1. GeAs2Se4 in R-3m, no. 166: HSE calculated E_g 0.8 eV
2. La4PtSn in P21/m: r²SCAN calculated E_g 0.0 eV
3. CaS(100) [Fm-3m] with a RbF(100) [Fm-3m] overlayer, coincidence cell 2: r²SCAN+rVV10 ideal work of separation 0.299 J/m^2, minimum distance across the interface d_min 2.29 Å, interface dipole -1.96 eV
4. W2Ta in Cmcm, no. 63: r²SCAN unscreened Drude plasma frequency ħω_p 6.61 eV, lowest bare plasma energy over all polarisations 5.75 eV, localised surface plasmon Q factor (−ε_1/ε_2) for 633 nm light 0.09, fraction of incident sunlight absorbed by an opaque specimen 37 %, light transmittance τ_v of a 10 nm layer 21 %, spectral width of the hyperbolic regime 0.00 eV
5. In3Ir2RhY3 in P-62m, no. 189: r²SCAN real permittivity ε′ at 633 nm 0.04, imaginary part of the dielectric function at 633 nm 13
6. ZnO in Pnma, (001) surface, 10.4 Å film: DFT-LDA (remark: doubtful: it includes the strain energy of another functional's geometry) γ_surf 0.8 J/m^2
7. VMgO2 in R-3m, no. 166: PBEsol+U (remark: without LO-TO splitting) highest phonon wavenumber at q = 0 (without LO–TO splitting) 552 cm-1
8. 2H-MoSeS in P63mc, no. 186, S vacancy defect, growth conditions most conducive to defect formation: r²SCAN+rVV10 with HSE06 band edges formation energy E_f of the defect with charge 0 for a Fermi level at the top of the valence band 1.88 eV, formation energy E_f of the defect with charge -1 for a Fermi level at the top of the valence band 2.88 eV, formation energy E_f of the defect with charge -2 for a Fermi level at the top of the valence band 4.46 eV
9. IrNbGe in Pnma, no. 62: r²SCAN 4d orbital population per Nb atom (occupied states) 4.2, occupied Nb 4d band centre relative to E_F -2.78 eV, 5d orbital population per Ir atom (occupied states) 8.0, occupied Ir 5d band centre relative to E_F -3.57 eV, 4s orbital population per Ge atom (occupied states) 1.3, occupied Ge 4s band centre relative to E_F -10.37 eV
10. Pt7Cr3 in C2/m, no. 12: MACE-MPA-0 (machine-learned potential) (remark: without LO-TO splitting) highest phonon wavenumber at q = 0 (without LO–TO splitting) 206 cm-1
11. CoCeH5 in Cmcm, no. 63: r²SCAN cell volume per atom 9 Å³/atom
12. VTa9O25 in I-4, no. 82, vanadium vacancy defect, growth conditions most conducive to defect formation: r²SCAN with HSE06 band edges (remark: further charges may be stable) formation energy for E_F in the middle of the band gap 5.88 eV
13. MgAs2 in I4122, Ge on As's site: r²SCAN with HSE06 band edges charge-state transition level (0/+) referenced to the VBM 0.40 eV, charge-state transition level (0/+) under the CBM 1.09 eV, charge-state transition level (-/0) referenced to the VBM 0.62 eV, charge-state transition level (-/0) under the CBM 0.86 eV
14. C5FeO5 in C2/c, no. 15: HSE06+D3 distance from iron to the closest atom in its first coordination shell 1.783 Å, maximum distance from Fe to its first-shell neighbors 1.798 Å
15. IrMg3Sr in P4/nmm, no. 129: r²SCAN shortest Mg–Ir bond length 2.53 Å, shortest Sr–Mg bond length 3.57 Å
16. ZrTiO4 in I41/a: r²SCAN ∂E_g/∂p 5.2 meV/GPa, calculated derivative of the band gap with respect to ln V -1.06 eV, calculated dE_g^dir/d ln V -1.74 eV, bulk modulus −V(∂P/∂V) 205 GPa [experiment: ZrTiO4 (columbite-type (alpha-PbO2), disordered cations, Pbcn): bulk modulus = 144 GPa (ceramic, 300 K, high-pressure x-ray diffraction)]